DFT results

When Li₅PS (P4/mmm, no. 123) is calculated with r2SCAN+D3(BJ)-ATM, the average electron effective mass is 0.49 m₀.
We ran DFT-r2SCAN on PuCuIn₅ (P4/mmm, no. 123) and found that its plutonium 6d occupation number per atom is 2.7, its barycentre of the filled part of the Pu 6d band referenced to the Fermi energy is -3.11 eV, its plutonium 5f occupation number per atom is 5.6, its barycentre of the filled part of the Pu 5f band referenced to the Fermi energy is -0.89 eV, its copper 3d occupation number per atom is 9.7 and its barycentre of the filled part of the Cu 3d band referenced to the Fermi energy is -3.64 eV.
We ran HSE06 + spin-orbit coupling on holes in W7MoSe16 (P-6m2) and found that its 300 K Seebeck coefficient when doped to 1e+18 carriers per cubic centimeter is 504 μV K⁻¹, its 300 K Seebeck coefficient when doped to 1e+19 carriers per cubic centimeter is 309 μV K⁻¹, its 300 K Seebeck coefficient when doped to 1e+20 carriers per cubic centimeter is 137 μV K⁻¹ and its 300 K Seebeck coefficient when doped to 1e+21 carriers per cubic centimeter is 35 μV K⁻¹.
When LaMgB₃O₇ (Cmme, no. 67) (temp. 600 K) is calculated with DFT-r2SCAN, the size of cubic forces relative to harmonic forces in per cent for classical thermal motion is 15, the % of heat-carrying phonon scattering from 4ph processes is 12 and the coherence contribution to lattice thermal conductivity in percent is 21.
When ordered Zr₀.₂₅Ti₀.₇₅ (Pmmn, no. 59) is calculated with DFT-r2SCAN, the Zr 4d projected DOS at the Fermi level (states/eV per Zr atom) is 0.49 and the Ti 3d projected DOS at the Fermi level (states/eV per Ti atom) is 0.97.
When Mn₃Co₂₀B₆ (Fm3̄m, no. 225) is calculated with DFT-r2SCAN, the density is 8.21 g/cm3, the decomposition energy (negative if stable) is 45 meV atom⁻¹ and the energy of cohesion is 4.98 eV atom⁻¹.
We ran r2SCAN+U+rVV10 shifted to the HSE06 gap on TlCuVCl₅ (C2/c, no. 15) and found that its long-wavelength refractive index is 2.28, its ε_∞ is 5.18, its index of refraction n for 589 nm light is 2.20, its Δn(λ → ∞) is 0.361, its birefringence at a wavelength of 589 nm is 0.467 and its energy at which direct absorption first reaches 1 per micrometre is 1.79 eV.
When orthorhombic ZnGeN₂ is calculated with DFT-r2SCAN, the static k value is 10.
We ran DFT-HSE06 on PbSe (P6₃mc, no. 186) and found that its calculated smallest direct gap is 0.75 eV, its calculated band gap including spin-orbit coupling is 0.11 eV and its calculated minimum direct band gap with spin-orbit coupling is 0.17 eV. As measured, PbSe (Fm-3m) has a band gap of 0.27 eV (powder, diffuse reflectance). As measured, PbSe (rocksalt, Fm-3m) has a smallest direct gap of 0.29 eV (300 K, direct).
When Ce₅AgSn₃ (P6₃/mcm, no. 193) is calculated with DFT-r2SCAN, the density of states at the Fermi energy is 0.71 per eV per atom.
We ran r2SCAN + spin-orbit coupling on holes in KBe₂(BO₃)F₂ (R32, no. 155) and found that its 900 K Seebeck coefficient when doped to 1e+18 carriers per cubic centimeter is 840 μV K⁻¹, its 900 K Seebeck coefficient when doped to 1e+19 carriers per cubic centimeter is 642 μV K⁻¹, its 900 K Seebeck coefficient when doped to 1e+20 carriers per cubic centimeter is 444 μV K⁻¹ and its 900 K Seebeck coefficient when doped to 1e+21 carriers per cubic centimeter is 248 μV K⁻¹.
When Rh₂PdCu₉ (P4/mmm, no. 123) is calculated with DFT-r2SCAN, the density of states at the Fermi energy is 0.73 per eV per atom.
We ran r2SCAN+rVV10 on Sr₃Rh₄Bi₄ (I4̄3m, no. 217) and found that its K_0 is 80 GPa.
When Na₄MgWO₆ (C2, no. 5) is calculated with r2SCAN+rVV10, the shear modulus of elasticity is 66 GPa and the Young's modulus (Y) is 161 GPa.
We ran r2SCAN+rVV10 on Y₆TeSe₅ (C2/m, no. 12) and found that its volume-normalized absorption cross section of a small nanosphere in water (400–700 nm) is 46 μm²/μm³ and its volume-normalized absorption cross section of a small nanosphere in water (700–1350 nm) is 6.3 μm²/μm³.
When In₂CrSbO₈ (Cmmm, no. 65) is calculated with r2SCAN+U, the average volume of indium atoms by Bader partitioning is 11.1 Å^3, the average volume of chromium atoms by Bader partitioning is 6.6 Å^3, the average volume of antimony atoms by Bader partitioning is 9.3 Å^3 and the average volume of oxygen atoms by Bader partitioning is 12.7 Å^3.
We ran r2SCAN+rVV10 on NH₄SnBr₃ (R3, no. 146) and found that its calculated minimum direct band gap with spin-orbit coupling is 1.72 eV.
We ran r2SCAN+U on MgFeCrO₄ (P4₁22, no. 91) (temp. 600 K) and found that its size of cubic forces relative to harmonic forces in per cent for classical thermal motion is 21, its % of heat-carrying phonon scattering from 4ph processes is 6 and its coherence contribution to lattice thermal conductivity in percent is 7.
When RbPuI4 (C2/m) is calculated with r2SCAN+rVV10, the site-resolved magnetic moment (Pu) is 4.93 μB.
We ran DFT-PBEsol on BaCaBiPO6 (R3) and found that its static k value is 40.
When ordered Hf₀.₅Zr₁.₅Pd (P4mm, no. 99) (pressurized to 4 GPa) is calculated with DFT-HSE06, the density of electronic states g(E) within roughly 0.2 eV on either side of the Fermi level is 0.494 states/eV per atom.
When Ca₂NiIrO₆ (P2₁/c, no. 14) is calculated with r2SCAN+U, the K/G is 2.21, the longitudinal speed of sound is 6.32 km/s, the sound velocity v_T (shear mode) is 3.36 km/s, the Debye sound velocity v_D is 3.75 km/s, the Debye characteristic temperature is 497 K and the glass limit of κ_lat is 1.4 W/(m·K).
When Ta2Ru (P-3m1) is calculated with DFT-r2SCAN, the Ta–Ru nearest-neighbor distance is 2.72 Å and the shortest Ta–Ta bond length is 2.76 Å.
We ran r2SCAN+rVV10 with HSE06 band edges on N incorporated on the S sublattice in ordered SrSe₀.₂S₀.₈ (C2/m, no. 12) (atomic position 4i: 0.2, 0, 0.3) (remark: further charges may be stable) and found that its luminescence band width at 300 K for capture of a hole by the defect with charge -1 is 0.47 eV.